We ran r2SCAN+rVV10 on C11H10N2O5 (P-1, No. 2) and found that its K/G is 2.68, its longitudinal acoustic velocity is 3.71 km s⁻¹, its transverse elastic wave velocity vt is 1.85 km s⁻¹, its average speed of sound is 2.08 km s⁻¹, its Debye temp. is 295 K and its theoretical minimum κL is 0.94 W/(m K).

We ran r2SCAN shifted to the HSE06 gap on cubic perovskite cesium lead fluoride and found that its static index of refraction (electronic only) is 1.70, its clamped-ion dielectric permittivity ε(∞) is 2.89, its RI at 589 nm is 1.74, its V-number is 24, its energy at which direct absorption first reaches 1 per micrometre is 3.82 eV and its calculated energy difference ΔE (absorption onset minus band gap) is 0.01 eV. In experiments on it, the refractive index is 1.599 (powder, at 589 nm, grain immersion).

We ran r2SCAN on orthorhombic perovskite strontium zirconate (Pnma, No. 62) and found that its specific heat (300 K) is 0.458 J g⁻¹ K⁻¹.

When cobalt(II,III) oxide (Co3O4) (Fd-3m, No. 227) is calculated with r2SCAN+U, the net magnetization is 0.0 Bohr magnetons per atom.

We ran r2SCAN+rVV10 on HgPdSe2 (P42/mmc) and found that its mass per unit volume is 7.70 g cm⁻³, its decomposition energy (negative if stable) is 172 meV per atom, its cohesive energy per atom is 2.80 eV per atom and its DOS at EF is 0.18 per eV per atom.

We ran r2SCAN on LaRhZn11 (C2/m, No. 12) and found that its reflectance at a wavelength of 450 nm is 61 %, its reflectance at a wavelength of 550 nm is 62 %, its reflectance at a wavelength of 633 nm is 61 % and its reflectance at a wavelength of 650 nm is 62 %.

When Na2CuF4 (P2_1/c, No. 14) (+1.2% biaxial strain in the (010) plane) is calculated with PBEsol, the mean atomic volume is 12 Å³/atom. Experimentally, unstrained Na2CuF4 (P21/c) has a volume of 12.26 Å³/atom (diffraction).

When Rb2PdRh2S4 (Fmmm) is calculated with r2SCAN, the electron occupation of the 4p subshell per rubidium atom is 6.0, the normalized first moment of the occupied Rb 4p projected density of states about the VBM is -11.55 eV, the electron occupation of the 4d subshell per palladium atom is 8.9, the normalized first moment of the occupied Pd 4d projected density of states about the VBM is -3.24 eV, the electron occupation of the 4d subshell per rhodium atom is 8.0 and the normalized first moment of the occupied Rh 4d projected density of states about the VBM is -2.42 eV.

When Hg2C2S3I4 (P2_1/c, No. 14) is calculated with r2SCAN+rVV10, the electron DOS mass mde is 2.5 m0, the Nc at room temperature is 1e+20 per cm³, the energy separation to the next conduction band is 0.00 eV, the hole effective mass is 7.8 m0, the effective hole mass for density of states calculations is 6.6 m0 and the hole effective density of states (Nv) at room temperature is 4.3e+20 per cm³.

When Cs3PrEr2Te6 (C2/m, No. 12) is calculated with HSE06 (remark: 4f levels left out), the calculated band-gap energy is 1.9 eV.

When BaAu2Ga2 (I4/mmm, No. 139) (+0.75% uniaxial strain along [001]) is calculated with HSE12, the minimum optical phonon frequency ω_min at the Γ point (imaginary modes negative) is 55.15 1/cm.

When Y5PtAu4 (P4/mmm, No. 123) is calculated with r2SCAN, the electron occupation of the 4d subshell per yttrium atom is 2.1, the normalized first moment of the occupied Y 4d projected density of states about EF is -2.69 eV, the electron occupation of the 5d subshell per platinum atom is 9.0, the normalized first moment of the occupied Pt 5d projected density of states about EF is -3.40 eV, the electron occupation of the 5d subshell per gold atom is 9.6 and the normalized first moment of the occupied Au 5d projected density of states about EF is -5.06 eV.

When Th2Al (I4/mcm, No. 140) is calculated with r2SCAN, the reflectance at a wavelength of 450 nm is 74 %, the reflectance at a wavelength of 550 nm is 73 %, the reflectance at a wavelength of 633 nm is 73 % and the reflectance at a wavelength of 650 nm is 73 %.

We ran r2SCAN+rVV10 on Pna21 MgSiN2(100) on Pm-3m SrTiO3(110) and found that its work of separation per unit area is 1.97 J/m2, its shortest film–substrate distance is 1.66 angstrom and its dipole potential step across the interface is 0.613 eV.

When K3AuC4N4 (R3c) is calculated with r2SCAN (remark: doubtful: two programs disagree under PBEsol), the unit cell dimension c is 17.06 angstrom.

We ran r2SCAN on Pt2BiSbAs2 (P2_1, No. 4) and found that its mean density of states in a window of roughly ±0.4 eV centred on EF is 0.161 states/eV per atom.

When 1T-tantalum diselenide is calculated with r2SCAN+D3(BJ), the mean atomic volume is 22 Å³/atom. Experiment gives TaSe2 (P63/mmc) a volume of 21.58 Å³/atom (diffraction).

When infinite-layer LaNiO2 is calculated with r2SCAN+U, the absorptive part of the interband relative permittivity at 3 eV is 3.2 and the absorptive part of the interband relative permittivity at 5 eV is 3.8.

We ran r2SCAN on La3Rh2CuIn3 (P-62m, No. 189) and found that its optical dielectric constant (real part, 633 nm) is -2.5 and its ε2 at 633 nm is 19.

We ran r2SCAN on orthorhombic yttrium pentaphosphate and found that its distance to the convex hull is 0.0 meV per atom, its cohesive energy per atom is 5.58 eV per atom and its mass per unit volume is 3.11 g cm⁻³.

When BaIrGa4 (Pmma, No. 51) is calculated with r2SCAN, the calculated Eg (with SOC) is 0.00 eV.

When a hole trapped by its own lattice distortion in ordered Mg0.75Zn0.25S (P-43m, No. 215) is calculated with r2SCAN (remark: no self-trapped carrier was found), the trapping energy is 0.00 eV.

We ran r2SCAN on the (001) surface plane of lanthanum tantalum oxynitride (LaTaON2) (Pna2_1, No. 33) (remark: may be polar) and found that its surface formation energy is 1.6 J/m2.

We ran r2SCAN on Ti2In (Cmcm, No. 63) and found that its D(EF) is 0.53 per eV per atom.

We ran r2SCAN+rVV10 on PdGeSe3 (C2/m, No. 12) and found that its Pd root mean square displacement (1D RMSD) at 0 K is 0.040 angstrom, its Ge root mean square displacement (1D RMSD) at 0 K is 0.043 angstrom and its Se root mean square displacement (1D RMSD) at 0 K is 0.045 angstrom.

When Rb2MoO4 (Pnma) is calculated with r2SCAN (remark: has imaginary modes), the clamped-ion dielectric permittivity ε(∞) is 2.60, the n is 1.61, the birefringence is 0.024, the R (below Eg) is 0.055, the electronic polarizability is 11.9 Å³ per formula unit and the highest LO frequency of the IR-active modes is 919 1/cm.

When Ba2IrGa (R3m, No. 160) is calculated with r2SCAN+rVV10, the nearest-neighbour bond length d(Ir–Ga) is 2.53 angstrom, the nearest-neighbour bond length d(Ba–Ga) is 3.33 angstrom and the nearest-neighbour bond length d(Ba–Ir) is 3.33 angstrom.

We ran r2SCAN on Fe–Cu–Si–B glass (82.6 at.% Fe, 1 at.% Cu, 3.1 at.% Si and 13.3 at.% B) (remark: a learned potential made the glass; this method failed its lab check) and found that its phonon thermal conductivity at room temperature is 0.97 W/(m K).

When Sc2Co5NiB4 (Cmmm) is calculated with PBEsol, the formation enthalpy is -0.6 eV per atom.

We ran r2SCAN on the (101) surface of SmCu2Si2 (I4/mmm) and found that its surface formation energy is 1.7 J/m2.

We ran r2SCAN on V3Mo2B6 (Cmmm, No. 65) and found that its calculated band-gap energy is 0.0 eV.

When a neutral Y vacancy (VY) in CaYRhPd (F-43m, No. 216) (Y-rich) is calculated with r2SCAN, the formation energy without structural relaxation is 4.04 eV and the change in net magnetisation is 0.0 Bohr magnetons.